Computed values

Q: What does r2SCAN give for OsMg2Li3O6 (C2/m)?
A: The mean spins with what they induce (Os) is 3 μB.

Task: estimate the r2SCAN's bands fitted to HSE06's (with spin-orbit coupling) result for Sn2Sb2Se5 (P-3m1) (temperature: 900, bands: hse06, carriers: holes, doping: 19).
Answer: band gap of the bands used, in HSE06 with spin-orbit coupling 0.41 eV

Q: What does r2SCAN give for β-potassium silyl?
A: The mean on site force constant (K) is 27 N/m, the mean on site force constant (Si) is 259 N/m and the mean on site force constant (H) is 93 N/m.

Task: estimate the r2SCAN result for LaAu4Ge2 (Cmmm).
Answer: density 12.7 g/cm³

Task: estimate the LDA result for a 2D sheet of Zr2HfSTe5 (Cm) (number of layers: 2).
Answer: density of states within about 0.2 eV of the Fermi level 0.242 states/eV per atom

Task: estimate the r2SCAN+rVV10 result for the (10-1) facet of CdC6O4N2H2 (P21/c).
Answer: surface energy 0.4 J/m²

Task: estimate the PBEsol result for Sc2GeO5 (C2/c) (+1% uniaxial strain along [010]).
Answer: volume 13 Å³ per atom
In the lab, unstrained Sc2GeO5 (C2/c) shows a volume of 12.69 Å³/atom (diffraction).

Q: What does r2SCAN give for a neutral cadmium vacancy in ordered Mg0.5Cd0.5Te (Cmmm)?
A: The change of the net moment by a vacancy is 0.00 μB.

Task: estimate the PBEsol result for Li2RbKI4 (Amm2).
Answer: mean electronic relative permittivity 3.198 and long-wavelength refractive index (mean over directions) 1.788

Task: estimate the r2SCAN result for AgSbO2 (Pnma) (remark: without LO-TO splitting).
Answer: highest zone-center phonon frequency 580 cm⁻¹

Task: estimate the DD-r2SCANH result for InAl3STe5 (Cm) (on the lattice of InSb3STe5).
Answer: calculated band gap 1.6 eV

Task: estimate the r2SCAN result for FeRh9Pt2 (P4/mmm).
Answer: states at the Fermi level 1.24 per eV per atom

Task: estimate the r2SCAN result for LiGe2N3 (Cmc21) (remark: signs depend on the cell's orientation).
Answer: ions' part of the Pockels coefficient (r13) 0.04 pm/V, ions' part of the Pockels coefficient (r23) -0.21 pm/V, ions' part of the Pockels coefficient (r51) 0.27 pm/V, ions' part of the Pockels coefficient (r33) -0.98 pm/V and ions' part of the Pockels coefficient (r42) 0.20 pm/V

Task: estimate the r2SCAN result for Fe40Ni39Hf11B10 glass (at.%) (remark: a learned potential made the glass).
Answer: harmonic heat capacity (500 K) 0.363 J/(g K) and harmonic heat capacity (600 K) 0.368 J/(g K)

Task: estimate the r2SCAN+rVV10 result for FrRb2At3 (P-3m1).
Answer: mean Bader basin volume (Fr) 48.2 Å³, mean Bader basin volume (Rb) 31.7 Å³ and mean Bader basin volume (At) 70.9 Å³

Task: estimate the r2SCAN result for LiPaUO6 (C2/c).
Answer: formation energy -3.3 eV per atom